| Compound | Symmetry | System | Method | Result | expt. |
|---|---|---|---|---|---|
| Rb2PdAs2 | Cmcm, No. 63 | - | r2SCAN+rVV10 | density 4.74 g/cm³; energy above competing phases -82 meV/atom; cohesive energy 3.06 eV/atom | - |
| hexagonal WC | P-6m2 | +0.75% biaxial strain in the (10-10) plane | DFT-PBEsol | lowest optical phonon at the zone centre (negative if imaginary) 571.4 cm⁻¹; electron-phonon coupling constant λ 0.150; electrons' mean free path at 300 K 25.12 nm | - |
| TiWSi4 | Amm2, No. 38 | under uniaxial strain of -1% in the [100] direction | DFT-PBEsol | density of states within about 0.2 eV of the Fermi level 0.567 states/eV per atom; energy relative to the unstrained cell 0.721 meV/atom; uniaxial stress, positive in tension -1.352 GPa | - |
| rocksalt NbC | - | (001)-plane biaxial strain: -1.6% | DFT-PBEsol | volume 10.7 Å³ per atom | unstrained NbC (Fm-3m): volume 11.16 Å³/atom (diffraction) |
| AlBO3 | C2/c, No. 15 | - | DFT-r2SCAN | formation energy -2.90 eV per atom | - |
| Ni3CoO4 | Pm-3m, No. 221 | - | r2SCAN+U+rVV10 | net magnetic moment 0.00 μB per atom | - |
| Li2MoTcO6 | R3 | - | DFT-r2SCAN | density 5.03 g/cm³; cohesive energy 5.26 eV/atom | - |
| α-Al | - | under uniaxial strain of +1% in the [001] direction | DFT-PBEsol | density of states within about 0.2 eV of the Fermi level 0.408 states/eV per atom; mean Fermi velocity 14.33 10⁵ m/s; Drude plasma energy (mean over directions) 12.41 eV; Drude plasma energy (in the basal plane) 12.34 eV; Drude plasma energy (along c) 12.53 eV; resistivity times mean free path, ρλ (mean over directions) 5.059 10⁻¹⁶ Ω m² | unstrained Al (Fm-3m): plasma energy 12.3 eV (Drude fit to optical data), plasma energy 15.2 eV (from fit of measured dielectric function to free-electron model, optical), plasma energy 14.76 eV (Drude fit to measurements, epsilon infinity taken as 1), product of resistivity and mean free path 7.6 10⁻¹⁶ Ω m² (single crystal, by Fuchs' model, residual resistivity against thickness) |
| ThRh4Si6 | P-6m2 | - | DFT-r2SCAN | formation energy -0.69 eV per atom | - |
| Ta2Mo2CN | I-4m2 | - | MACE-MPA-0 (machine-learned potential) | volume 12.7 Å³ per atom | - |
| CoAl | P213, No. 198 | using the PtAl cell parameters | DFT-r2SCAN | density of states within about 0.2 eV of the Fermi level 0.876 states/eV per atom; spin polarisation near the Fermi level -75.40 %; largest spin moment on one atom 1.340 μB | - |
| Li2SrAl | Fm-3m | - | DFT-r2SCAN | density 2.24 g/cm³; energy above competing phases 63 meV/atom; cohesive energy 2.20 eV/atom; states at Fermi level 0.89 per eV per atom | - |
| Zn2SiO4-II | - | - | DFT-r2SCAN | hole mass in the heaviest direction 8.96 mₑ; holes' distance to the next band at their edge 0.15 eV; electrons' least distance to the next band, among the states near their edge 3.79 eV; holes' least distance to the next band, among the states near their edge 0.03 eV | - |
| CuSnO2 | P4mm, No. 99 | nanosheet, 3-layer | PBE+D3(BJ) | cleavage energy 0.40 J/m² | - |
| BaAg | Pm-3m, No. 221 | - | linear response in PBEsol | electron-phonon coupling λ 0.57 | - |
| zincblende BN | - | at 4 gigapascals | GFN1-xTB (tight binding) | hole mass (harmonic mean over directions) 0.741 m_e | - |